For Nd, the electron affinity is 9.4 kJ/mol.

The element Eu has an electron affinity of 11 kJ/mol.

The element Gd has an electron affinity of 20 kJ/mol.

For Tb, the electron affinity is 13 kJ/mol.

For Dy, the electron affinity is 1.5 kJ/mol.

The electron affinity of Yb is not positive, as its atom forms no stable anion.